When Mo₂V₆W (Fmmm, no. 69) is calculated with DFT-r2SCAN (remark: metallic, and in good metals electrons carry most of the heat), the bulk over shear modulus is 3.05, the longitudinal sound speed is 6.01 km/s, the transverse sound speed is 2.87 km/s, the mean sound speed is 3.23 km/s, the Debye temperature is 399 K and the minimum lattice thermal conductivity is 1.1 W/(m K).
We ran r2SCAN+rVV10 on Ca₃Cu₂P₄Sn₂ (P3̄m1, no. 164) and found that its bulk over shear modulus is 1.43, its longitudinal sound speed is 4.82 km/s, its transverse sound speed is 2.90 km/s, its mean sound speed is 3.21 km/s, its Debye temperature is 343 K and its minimum lattice thermal conductivity is 0.76 W/(m K).
We ran DFT-r2SCAN on Cu₂MgSe₂ (Pnnm, no. 58) and found that its bulk over shear modulus is 2.49, its longitudinal sound speed is 4.57 km/s, its transverse sound speed is 2.34 km/s, its mean sound speed is 2.62 km/s, its Debye temperature is 297 K and its minimum lattice thermal conductivity is 0.75 W/(m K).
We ran DFT-r2SCAN on NbReSi (Ima2) (remark: metallic, and in good metals electrons carry most of the heat) and found that its bulk over shear modulus is 2.26, its longitudinal sound speed is 6.02 km/s, its transverse sound speed is 3.17 km/s, its mean sound speed is 3.55 km/s, its Debye temperature is 429 K and its minimum lattice thermal conductivity is 1.1 W/(m K). Measurements on NbReSi (hexagonal ZrNiAl-type, P-62m) find a Debye temperature of 331 K (calorimetric, heat capacity).
When Ge₂Sc₆Se₃Sn (C2/m, no. 12) is calculated with DFT-r2SCAN (remark: metallic, and in good metals electrons carry most of the heat), the bulk over shear modulus is 1.71, the longitudinal sound speed is 5.23 km/s, the transverse sound speed is 3.00 km/s, the mean sound speed is 3.33 km/s, the Debye temperature is 356 K and the minimum lattice thermal conductivity is 0.81 W/(m K).
When Mn3W(PO4)6 (R3) is calculated with r2SCAN+U, the bulk over shear modulus is 1.28, the longitudinal sound speed is 6.38 km/s, the transverse sound speed is 3.95 km/s, the mean sound speed is 4.36 km/s, the Debye temperature is 563 K and the minimum lattice thermal conductivity is 1.5 W/(m K).
When CaPdTe (P6₃/mmc, no. 194) is calculated with DFT-r2SCAN, the bulk over shear modulus is 2.92, the longitudinal sound speed is 3.84 km/s, the transverse sound speed is 1.86 km/s, the mean sound speed is 2.09 km/s, the Debye temperature is 216 K and the minimum lattice thermal conductivity is 0.50 W/(m K).
We ran DFT-r2SCAN on Ba2ZnGa3Ge4 (P-4m2) (remark: metallic, and in good metals electrons carry most of the heat) and found that its bulk over shear modulus is 1.82, its longitudinal sound speed is 4.01 km/s, its transverse sound speed is 2.26 km/s, its mean sound speed is 2.51 km/s, its Debye temperature is 264 K and its minimum lattice thermal conductivity is 0.59 W/(m K).
When GeLuRu (Pnma, no. 62) is calculated with DFT-r2SCAN (remark: metallic, and in good metals electrons carry most of the heat), the bulk over shear modulus is 2.75, the longitudinal sound speed is 4.42 km/s, the transverse sound speed is 2.19 km/s, the mean sound speed is 2.46 km/s, the Debye temperature is 280 K and the minimum lattice thermal conductivity is 0.72 W/(m K).
When CoN₆Na₃O₁₂ (R3̄, no. 148) is calculated with r2SCAN+U, the bulk over shear modulus is 2.06, the longitudinal sound speed is 4.66 km/s, the transverse sound speed is 2.53 km/s, the mean sound speed is 2.82 km/s, the Debye temperature is 369 K and the minimum lattice thermal conductivity is 1.0 W/(m K).
We ran DFT-r2SCAN on Pd₂PtTi₃ (P4/mmm, no. 123) (remark: metallic, and in good metals electrons carry most of the heat) and found that its bulk over shear modulus is 2.44, its longitudinal sound speed is 5.28 km/s, its transverse sound speed is 2.72 km/s, its mean sound speed is 3.04 km/s, its Debye temperature is 364 K and its minimum lattice thermal conductivity is 0.96 W/(m K).
We ran DFT-r2SCAN on Si₄Ti₃Y₂ (P2₁/c, no. 14) (remark: metallic, and in good metals electrons carry most of the heat) and found that its bulk over shear modulus is 1.39, its longitudinal sound speed is 7.15 km/s, its transverse sound speed is 4.33 km/s, its mean sound speed is 4.78 km/s, its Debye temperature is 544 K and its minimum lattice thermal conductivity is 1.3 W/(m K).
When Cu₆Si₂Y (P4/mmm, no. 123) is calculated with DFT-r2SCAN (remark: metallic, and in good metals electrons carry most of the heat), the bulk over shear modulus is 2.22, the longitudinal sound speed is 5.56 km/s, the transverse sound speed is 2.95 km/s, the mean sound speed is 3.30 km/s, the Debye temperature is 410 K and the minimum lattice thermal conductivity is 1.1 W/(m K).
We ran DFT-r2SCAN on La2Ni3PdAs4 (P-4m2) (remark: metallic, and in good metals electrons carry most of the heat) and found that its bulk over shear modulus is 2.30, its longitudinal sound speed is 4.89 km/s, its transverse sound speed is 2.57 km/s, its mean sound speed is 2.87 km/s, its Debye temperature is 328 K and its minimum lattice thermal conductivity is 0.82 W/(m K).
When Hf₂Nb₂Pd (I4/mmm, no. 139) is calculated with DFT-r2SCAN (remark: metallic, and in good metals electrons carry most of the heat), the bulk over shear modulus is 2.69, the longitudinal sound speed is 4.47 km/s, the transverse sound speed is 2.23 km/s, the mean sound speed is 2.50 km/s, the Debye temperature is 281 K and the minimum lattice thermal conductivity is 0.71 W/(m K).
We ran DFT-r2SCAN on ZrPd2Zn3 (P6/mmm) (remark: metallic, and in good metals electrons carry most of the heat) and found that its bulk over shear modulus is 2.59, its longitudinal sound speed is 4.99 km/s, its transverse sound speed is 2.52 km/s, its mean sound speed is 2.82 km/s, its Debye temperature is 335 K and its minimum lattice thermal conductivity is 0.88 W/(m K).
When GeNb₂Ni₃ (P6₃/mmc, no. 194) is calculated with DFT-r2SCAN (remark: metallic, and in good metals electrons carry most of the heat), the bulk over shear modulus is 1.96, the longitudinal sound speed is 6.31 km/s, the transverse sound speed is 3.48 km/s, the mean sound speed is 3.87 km/s, the Debye temperature is 487 K and the minimum lattice thermal conductivity is 1.3 W/(m K).
We ran DFT-r2SCAN on Cu₂InLa (Fm3̄m, no. 225) (remark: metallic, and in good metals electrons carry most of the heat) and found that its bulk over shear modulus is 3.31, its longitudinal sound speed is 3.76 km/s, its transverse sound speed is 1.74 km/s, its mean sound speed is 1.96 km/s, its Debye temperature is 215 K and its minimum lattice thermal conductivity is 0.54 W/(m K).
When AsSe₆Y₃ (Cmc2₁, no. 36) is calculated with r2SCAN+rVV10, the bulk over shear modulus is 2.19, the longitudinal sound speed is 4.07 km/s, the transverse sound speed is 2.17 km/s, the mean sound speed is 2.42 km/s, the Debye temperature is 243 K and the minimum lattice thermal conductivity is 0.53 W/(m K).
When FeMn₂Rh₃ (P4/mmm, no. 123) is calculated with DFT-r2SCAN (remark: metallic, and in good metals electrons carry most of the heat), the bulk over shear modulus is 2.10, the longitudinal sound speed is 5.74 km/s, the transverse sound speed is 3.10 km/s, the mean sound speed is 3.46 km/s, the Debye temperature is 429 K and the minimum lattice thermal conductivity is 1.2 W/(m K).
When imiterite (Ag₂HgS₂) is calculated with DFT-r2SCAN, the bulk over shear modulus is 4.51, the longitudinal sound speed is 3.19 km/s, the transverse sound speed is 1.32 km/s, the mean sound speed is 1.49 km/s, the Debye temperature is 162 K and the minimum lattice thermal conductivity is 0.43 W/(m K).
We ran DFT-r2SCAN on BiLa₃O₃ (C2/m, no. 12) and found that its bulk over shear modulus is 2.41, its longitudinal sound speed is 4.27 km/s, its transverse sound speed is 2.21 km/s, its mean sound speed is 2.47 km/s, its Debye temperature is 261 K and its minimum lattice thermal conductivity is 0.61 W/(m K).
We ran DFT-r2SCAN on MoZn (I4/mmm, no. 139) (remark: metallic, and in good metals electrons carry most of the heat) and found that its bulk over shear modulus is 3.16, its longitudinal sound speed is 5.28 km/s, its transverse sound speed is 2.49 km/s, its mean sound speed is 2.80 km/s, its Debye temperature is 340 K and its minimum lattice thermal conductivity is 0.95 W/(m K).
When MgO₉Sr₃V₂ (P3̄m1, no. 164) is calculated with DFT-r2SCAN, the bulk over shear modulus is 1.54, the longitudinal sound speed is 7.43 km/s, the transverse sound speed is 4.38 km/s, the mean sound speed is 4.85 km/s, the Debye temperature is 638 K and the minimum lattice thermal conductivity is 1.8 W/(m K).
When CoIr5 (Cmmm) is calculated with DFT-r2SCAN (remark: metallic, and in good metals electrons carry most of the heat), the bulk over shear modulus is 1.65, the longitudinal sound speed is 5.45 km/s, the transverse sound speed is 3.16 km/s, the mean sound speed is 3.50 km/s, the Debye temperature is 435 K and the minimum lattice thermal conductivity is 1.1 W/(m K).
We ran DFT-r2SCAN on TiTa2Mo (Immm) (remark: metallic, and in good metals electrons carry most of the heat) and found that its bulk over shear modulus is 2.54, its longitudinal sound speed is 4.81 km/s, its transverse sound speed is 2.44 km/s, its mean sound speed is 2.74 km/s, its Debye temperature is 317 K and its minimum lattice thermal conductivity is 0.81 W/(m K).
When SrAuZn2Sn (I4mm) is calculated with DFT-r2SCAN (remark: metallic, and in good metals electrons carry most of the heat), the bulk over shear modulus is 2.67, the longitudinal sound speed is 3.51 km/s, the transverse sound speed is 1.76 km/s, the mean sound speed is 1.97 km/s, the Debye temperature is 207 K and the minimum lattice thermal conductivity is 0.49 W/(m K).
When BiMg₂O₄ (C2/m, no. 12) is calculated with DFT-r2SCAN (remark: metallic, and in good metals electrons carry most of the heat), the bulk over shear modulus is 2.27, the longitudinal sound speed is 5.85 km/s, the transverse sound speed is 3.08 km/s, the mean sound speed is 3.44 km/s, the Debye temperature is 423 K and the minimum lattice thermal conductivity is 1.1 W/(m K).
We ran DFT-r2SCAN on Sr2DyCu2GaO7 (Ima2) and found that its bulk over shear modulus is 1.96, its longitudinal sound speed is 5.76 km/s, its transverse sound speed is 3.18 km/s, its mean sound speed is 3.54 km/s, its Debye temperature is 449 K and its minimum lattice thermal conductivity is 1.2 W/(m K).
We ran r2SCAN+rVV10 on La₄PS₃ (I4/mmm, no. 139) (remark: metallic, and in good metals electrons carry most of the heat) and found that its bulk over shear modulus is 1.83, its longitudinal sound speed is 5.19 km/s, its transverse sound speed is 2.92 km/s, its mean sound speed is 3.25 km/s, its Debye temperature is 327 K and its minimum lattice thermal conductivity is 0.70 W/(m K).
We ran DFT-r2SCAN on Mg₂O₄Zr (C2/m, no. 12) and found that its bulk over shear modulus is 2.22, its longitudinal sound speed is 7.74 km/s, its transverse sound speed is 4.10 km/s, its mean sound speed is 4.59 km/s, its Debye temperature is 582 K and its minimum lattice thermal conductivity is 1.6 W/(m K).
We ran DFT-r2SCAN on Sc6PdSb2 (P-62m) (remark: metallic, and in good metals electrons carry most of the heat) and found that its bulk over shear modulus is 1.81, its longitudinal sound speed is 5.20 km/s, its transverse sound speed is 2.93 km/s, its mean sound speed is 3.26 km/s, its Debye temperature is 343 K and its minimum lattice thermal conductivity is 0.77 W/(m K).